{"formula": "cubic YBi₁₂O₂₀", "sg": "I23", "xc": "r2SCAN meta-GGA", "remark": "has imaginary modes; may be too low, without LO-TO splitting", "highest phonon frequency [cm-1]": 587}
{"formula": "Li2CoSnS4", "sg": "Pc", "xc": "r2SCAN meta-GGA", "highest phonon frequency [cm-1]": 408, "highest longitudinal phonon frequency at gamma [cm-1]": 408, "mean phonon frequency [cm-1]": 240, "Debye temperature of the mean phonon frequency [K]": 460, "widest phonon gap [cm-1]": 40, "zero point energy [meV/atom]": 44.6}
{"formula": "Ca2CoNbO6", "sg": "P21/c", "xc": "r2SCAN+U", "highest phonon frequency [cm-1]": 823, "mean phonon frequency [cm-1]": 368, "Debye temperature of the mean phonon frequency [K]": 705, "widest phonon gap [cm-1]": 98, "zero point energy [meV/atom]": 68.4, "isochoric specific heat at 298 K [J/(g K)]": 0.578}
{"formula": "ferroelectric orthorhombic hafnium(IV) oxide", "xc": "r2SCAN meta-GGA", "highest phonon frequency [cm-1]": 789, "highest longitudinal phonon frequency at gamma [cm-1]": 789, "mean phonon frequency [cm-1]": 367, "Debye temperature of the mean phonon frequency [K]": 705, "widest phonon gap [cm-1]": 0, "zero point energy [meV/atom]": 68.3, "experiment": "HfO2 (P21/c): Debye temperature 484 K (polycrystal, from elastic constants, from sonic-resonance elastic moduli)"}